compound, space group, case, theory, remark, result, lab value
orthorhombic Y₃RhSe₂, Immm, -, r²SCAN, -, bulk modulus K 76 GPa, -
triclinic Li₄ReO₅, P-1, -, HSE, -, calculated minimum vertical gap between the valence and conduction bands 1.77 eV, -
SrMg₂Sb₀.₄₇₆As₁.₅₂₄, P-3m1, random solid solution, HSE, -, calculated band gap with SOC 1.65 eV; calculated minimum vertical gap between the valence and conduction bands 2.26 eV; calculated bandgap bowing coefficient b 0.34 eV; SOC-corrected bandgap bowing parameter 0.40 eV, -
CuPt-ordered Ga₀.₅Al₀.₅As, -, -, "the study of doping limits (r2SCAN, against HSE06's band edges)", -, n-type doping limit (E_CBM − E_F) -0.35 eV; E_F − E_V at the p-type doping limit -0.52 eV, -
PbMnIn4S8, R3m, -, r²SCAN, -, Pb 6s PDOS per atom integrated over occupied states 1.9; band center ε_6s − E_F of occupied Pb states -7.45 eV; Pb 6p PDOS per atom integrated over occupied states 1.6; Mn 3d PDOS per atom integrated over occupied states 5.3; band center ε_3d − E_F of occupied Mn states -3.35 eV; In 5s PDOS per atom integrated over occupied states 1.0, -
tetragonal MgScZr, I4mm, -, GGA-PBEsol, -, "ρ_0λ averaged over transport directions 17.94 10⁻¹⁶ Ω m²; bulk resistivity × MFP, basal plane 18.34 10⁻¹⁶ Ω m²; c-axis resistivity scaling figure of merit (ρ_0λ) 17.20 10⁻¹⁶ Ω m²; Poisson's ratio ν_H in the Hill approximation 0.267; polycrystalline longitudinal sound velocity 5.179 km/s; speed of sound (shear waves, polycrystal) 2.918 km/s", -
rhombohedral Sr₄PtO₆, R-3c, -, r²SCAN, -, rms displacement of Sr along c at 298 K 0.077 Å; rms displacement of Sr perpendicular to c at 298 K 0.081 Å; rms displacement of Pt along c at 298 K 0.055 Å; rms displacement of Pt perpendicular to c at 298 K 0.058 Å; rms displacement of O along c at 298 K 0.080 Å; rms displacement of O perpendicular to c at 298 K 0.087 Å, -
trigonal Y₃AsS₂, P-3m1, -, r²SCAN, -, E_form -2.1 eV per atom, -
rhombohedral CaAu₃Al₇, R-3c, "neutral Ca-site vacancy, 44-atom supercell, elemental reference states", GGA-PBEsol, -, formation energy E_f 3.1 eV, -
euclase (BeAlSiO₄(OH)), -, -, HSE06+D3, -, volume 8 Å³ per atom, volume = 8.67 Å³/atom (diffraction)
triclinic Cs₂Mg₅(BF₄)₁₂, P-1, -, r²SCAN, -, bulk modulus K 5 GPa, -
MnPd2, C2/m, -, r2SCAN+rVV10, not the ground state, E_form -0.4 eV per atom, -
tetragonal NiPd₃, I4/mmm, -, r²SCAN, -, mean Bader charge on nickel atoms 0.36 e; mean Bader charge on palladium atoms -0.12 e, -
orthorhombic BaSrPb, Pnma, -, r²SCAN, -, magnitude of the Sr quadrupole coupling constant 12.3 MHz; highest zero-field quadrupole resonance frequency of the Sr nuclei 2.05 MHz; principal EFG component V_zz at the Pb site 3.74 ×10²¹ V/m²; EFG asymmetry parameter η at the Pb site 0.99, -
TiP2, Pnma, -, r²SCAN, -, Ti 3d PDOS per atom integrated over occupied states 3.0; band center ε_3d − E_F of occupied Ti states -3.04 eV; P 3p PDOS per atom integrated over occupied states 3.5; band center ε_3p − E_F of occupied P states -4.68 eV, -
cubic ordered In₁.₅Ga₀.₅O₃, Ia-3, free carriers (electrons), HSE06 with spin–orbit coupling, -, Seebeck coefficient S at T = 300 K and doping concentration 1e+18 cm⁻³ -305 uV/K; Seebeck coefficient S at T = 300 K and doping concentration 1e+19 cm⁻³ -129 uV/K; Seebeck coefficient S at T = 300 K and doping concentration 1e+20 cm⁻³ -34 uV/K, -
NaCu2HgF8, I422, -, r²SCAN, -, J_s 0.078 T; spin polarisation at the Fermi level 100 %, -
orthorhombic La₂AlSi₂, Pbam, -, r²SCAN, -, "real part of the dielectric function at 633 nm 2.7; optical dielectric constant (imaginary part, 633 nm) 25", -
MnSn(BO3)2, R-3, -, r2SCAN+U, -, B 2p PDOS per atom integrated over occupied states 1.0; centre of gravity of the occupied B 2p states with respect to the top of the valence band -5.70 eV; O 2p PDOS per atom integrated over occupied states 5.0; centre of gravity of the occupied O 2p states with respect to the top of the valence band -4.08 eV, -
CsAsTe, P-421c, (203) surface, r2SCAN+rVV10, -, surface energy γ 0.2 J/m², -
monoclinic Ba₆SbB₃S₁₂, P2₁/c, -, revPBE, it relaxed far from the starting structure, volume 28 Å³ per atom, "volume = 25.59 Å³/atom (293 K, diffraction)"
orthorhombic CaMgS₂, Cmcm, -, r²SCAN, -, conduction-band effective mass 0.61 m0, -
Pd(100) [Fm-3m]/AgLaOS(102) [P4/nmm] interface, -, -, r2SCAN+rVV10, -, minimum distance across the interface d_min 2.07 Å; interfacial dipole energy 1.00 eV, -
Pt3InO6, Cmmm, -, r²SCAN, -, intensity reflection coefficient at 450 nm 32 %; intensity reflection coefficient at 550 nm 33 %; intensity reflection coefficient at 633 nm 32 %; intensity reflection coefficient at 650 nm 31 %, -
orthorhombic Hf₂AlSi₂, Immm, "(110) slab, half a plane of Al termination above Si", r²SCAN, -, mean in-plane tensile surface stress 1.9 N/m, -
monoclinic Ag₂IrO₅, C2/c, -, r²SCAN, -, principal EFG component V_zz at the Ag site 4.86 ×10²¹ V/m², -
BaB4S7, Pmn21, -, r²SCAN, -, bandgap pressure coefficient α_P -49.3 meV/GPa; calculated dE_g/d ln V 3.43 eV; calculated rate of change of the minimum vertical gap with the natural logarithm of volume 3.43 eV; bulk modulus 69.5 GPa, -
Si2ON2, Cmc21, N on Si's site, HSE, -, no-phonon line energy for hole trapping by the defect in charge state -1 3.30 eV; Franck–Condon shift for hole capture at charge -1 2.03 eV; average phonon energy ⟨ħω⟩ for hole trapping at a defect of charge -1 57 meV; crossing-point barrier for nonradiative multiphonon hole capture by the center in charge state -1 0.20 eV; vertical emission energy for radiative hole capture by the -1 state 1.27 eV; emission FWHM at 300 K for hole capture in charge state -1 0.90 eV, -
ZrZn2Al, P4/mmm, -, r²SCAN, -, nearest-neighbour spacing d(Zn–Zn) 2.85 Å; shortest Zr–Al bond length 2.85 Å, -
Sc4O5, I4/m, (001) surface, r²SCAN, -, work function φ 1.7 eV, -
monoclinic La₂PdPtAl₂N₂, P2₁/m, using the La₂PdPtGa₂N₂ cell parameters, r²SCAN, -, average DOS within approximately ±0.4 eV of the Fermi level 0.333 states/eV per atom, -
GeSi3, I-42d, -3% uniaxial strain along [100], HSE, without LO-TO splitting, maximum zone-center phonon frequency (no LO-TO splitting) 518 cm⁻¹, "Si0.75Ge0.25 (diamond-type random alloy, Fd-3m): highest zone-centre phonon = 502 cm⁻¹ (film, 300 K, Raman scattering)"